Electron affinity
- Ge: 1.23 eV
- Ba: 0.14 eV
- Lu: 0.24 eV
- Ag: 1.30 eV